First-principles data

## rhombohedral HfVMn4 (R3m)
r²SCAN results
mean Bader basin volume (Hf): 15.1 Å³
mean Bader basin volume (V): 13.6 Å³
mean Bader basin volume (Mn): 15.1 Å³

## orthorhombic DyNiGa2 (Cmcm)
r²SCAN results
width of hyperbolic range: 0.00 eV
mean interband ε2 from 800 to 2500 nm: 27

## rhombohedral Fr2RbVF6 (R-3m)
HSE results
computed least direct gap: 3.72 eV
computed band gap with spin-orbit coupling: 3.70 eV

## rhombohedral KTaI3Cl3 (R3m)
HSE results
computed least direct gap: 1.95 eV
computed band gap with spin-orbit coupling: 1.61 eV
computed least direct gap with spin-orbit coupling: 1.61 eV

## AlSiCN (Pca21)
AFQMC on cohesion (against r²SCAN) results
correction by AFQMC to the cohesive energy: 0.04 eV per atom

## rhombohedral Mn4FeCo10Ge5 (R-3m)
r²SCAN results
net magnetic moment: 1.3 μB per atom

## monoclinic Ag4Te2S (C2/m)
r²SCAN results
states at the Fermi level per eV per atom of its element (Ag 4d): 0.038
states at the Fermi level per eV per atom of its element (Te 5s): 0.015
states at the Fermi level per eV per atom of its element (Te 5p): 0.34
states at the Fermi level per eV per atom of its element (S 3p): 0.12

## hexagonal YNi3Sn2 (P-62m)
r²SCAN results
volume: 17 Å³ per atom

## rhombohedral Cd3Zn2Se2Te3 (R3m)
BEEF-vdW results
volume: 32 Å³ per atom

## monoclinic Tl4SnS4 (P21/c)
r²SCAN+rVV10 results
nearest neighbours (Sn–S): 2.40 Å
nearest neighbours (Tl–S): 2.98 Å

## triclinic C2H6PONSCl2 (P-1)
r²SCAN+rVV10 results
energy above hull: 305 meV/atom
cohesive energy: 3.68 eV/atom
density: 1.80 g/cm³

## CsHTe (P21/m)
GGA-PBEsol results
remark: without LO-TO splitting
highest zone-center phonon frequency: 2006 cm⁻¹

## AmCo2 (I41/amd)
r²SCAN results
density: 11.20 g/cm³
energy above competing phases: 153 meV/atom
cohesive energy: 3.77 eV/atom
states at Fermi level: 1.23 per eV per atom

## rhombohedral Mg3InGaO6 (R3m)
SOGGA results
mean electronic relative permittivity: 3.623
long-wavelength refractive index (mean over directions): 1.903
birefringence (extraordinary less ordinary index): -0.057

## delafossite silver indium oxide (R-3m), -3% uniaxial strain along [11-20]
mBEEF results
volume: 15 Å³ per atom
observed: unstrained AgInO2 (R-3m): volume = 14.63 Å³/atom (diffraction)

## LiSrGaN2 (C2/m), at 300 K
r²SCAN results
frequency below which heat is carried in 100 nm grains (50%): 63 cm-1
frequency below which heat is carried in 100 nm grains (90%): 181 cm-1

## YMgCuAu (F-43m)
r²SCAN results
interband ε2 (0.5 eV): 79
interband ε2 (0.75 eV): 44
interband ε2 (1 eV): 20
interband ε2 (1.25 eV): 11
interband ε2 (1.5 eV): 7.9
interband ε2 (2 eV): 4.9

## orthorhombic BaAg2Zn3 (Cmcm)
r²SCAN results
plasma frequency: 4.29 eV
rms Fermi velocity: 5.65 ×10⁵ m/s
resistivity times mean free path: 16.5 ×10⁻¹⁶ Ω m²
lowest plasma frequency: 4.17 eV
highest plasma frequency: 4.45 eV
resistivity times mean free path along best axis: 15.3 ×10⁻¹⁶ Ω m²

## Ni3Au3Te8 (R-3m)
r²SCAN+rVV10 results
field gradient Vzz (Ni): -1.08 ×10²¹ V/m²
field gradient's asymmetry (Ni): 0.74
quadrupole coupling size (Ni): 4.25 MHz
highest NQR line (Ni): 2.31 MHz

## Pt(111)/Li3Sb(111) Schottky contact
r²SCAN+rVV10 with HSE06 band edges results
remark: this method failed a lab check: a barrier's change between two metals on one substrate
electron barrier: 1.05 eV
hole barrier: -0.0172 eV

## orthorhombic CaZnO2 (Cmcm)
GGA-PBEsol results
mean electron effective mass: 0.35 electron masses

## FePt3Al (C2/c)
r²SCAN results
remark: metallic, and in good metals electrons carry most of the heat
bulk over shear modulus: 3.02
longitudinal sound speed: 4.50 km/s
transverse sound speed: 2.16 km/s
mean sound speed: 2.43 km/s
Debye temperature: 297 K
minimum lattice thermal conductivity: 0.83 W/(m K)

## Sr4As2O(101)/SnO2(101) heterostructure, coincidence cell 2
r²SCAN+rVV10 with HSE06 band edges results
valence offset (film less substrate): 2.83 eV
conduction offset (film less substrate): 1.73 eV

## monoclinic YAlTe2 (Pm), at 300 K
r²SCAN+rVV10 results
lattice thermal conductivity within one 100 nm grain (a): 3.5 W/(m K)
lattice thermal conductivity within one 100 nm grain (b): 3.4 W/(m K)
lattice thermal conductivity within one 100 nm grain (c): 2.2 W/(m K)

## cubic Cu3Mn3O8 (P4332)
HSE results
computed band gap: 0.7 eV

## monoclinic V2Rh6Ir (C2/m)
r²SCAN results
reflectance (450 nm): 74 %
reflectance (550 nm): 74 %
reflectance (633 nm): 74 %
reflectance (650 nm): 75 %

## trigonal ZnSnWO6 (P-31c)
r²SCAN results
hole mass (in the ab plane): 2.9 m_e
hole mass (along c): 3.2 m_e

## orthorhombic Na3Yb2(BO3)3 (Amm2)
r²SCAN results
computed least direct gap: 0.63 eV
computed band gap with spin-orbit coupling: 0.42 eV

## amorphous O0.6364Zr0.1818Al0.1818, O vacancy, mean over sites
HSE results
remark: this method failed its lab check; a learned potential made the glass
transition level above valence band (-1/-2): 4.82 eV
transition level below conduction band (-1/-2): 0.45 eV
transition level above valence band (+2/0): 4.02 eV
transition level below conduction band (+2/0): 1.25 eV
transition level above valence band (0/-2): 4.79 eV
transition level below conduction band (0/-2): 0.48 eV

## ilmenite-type manganese metagermanate
r²SCAN+U results
volume: 10 Å³ per atom
observed: MnGeO3 (Pbca): volume = 12.07 Å³/atom (diffraction)

## triclinic CsK2V3F12 (P-1)
r²SCAN+U shifted to the HSE06 gap results
refractive index at 589 nm (at 14° from c): 1.47
refractive index at 589 nm (at 18° from b): 1.48
refractive index at 589 nm (nearly perpendicular to the bc plane): 1.50

## rhombohedral K2TlAsBr6 (R3)
r²SCAN shifted to the HSE06 gap + spin-orbit coupling results
computed onset above band gap: 0.09 eV
onset of direct absorption at 10 per μm: 2.70 eV
direct absorption at 589 nm: 1.5 per μm
efficiency of an ideal solar cell 0.5 μm thick by direct absorption: 21.9 %